DFT results

DFT-HSE06 run on r-BN (R3m, #160), ε_[11-20] = +3%, uniaxial finished: theoretical bandgap energy = 5.2 eV; vs observed: unstrained BN (3-layer polytype, R3m): optical gap 5.95 eV (8 K, micro-photoluminescence)
PBEsol+D3(BJ) run on SiC (Cmmm, #65), biaxial ε∥ = +1.6%, (001) plane finished: volume per atom = 15 A^3/atom; vs observed: unstrained SiC (R3m): volume 10.34 Å³/atom (diffraction)
DFT-r2SCAN run on FeTi₄S₈ (C2/m, #12), (20-1) surface, outermost layer half a plane of Fe, subsurface 4 S finished: electron work function = 4.7 eV
DFT-r2SCAN run on AcFeN2 (P3121) finished: hull distance = 0.0 meV/atom, crystal binding energy relative to isolated atoms = 5.38 eV atom⁻¹, ρ = 8.15 g/cc, ΔHf (incl. SOC) = -0.937 eV atom⁻¹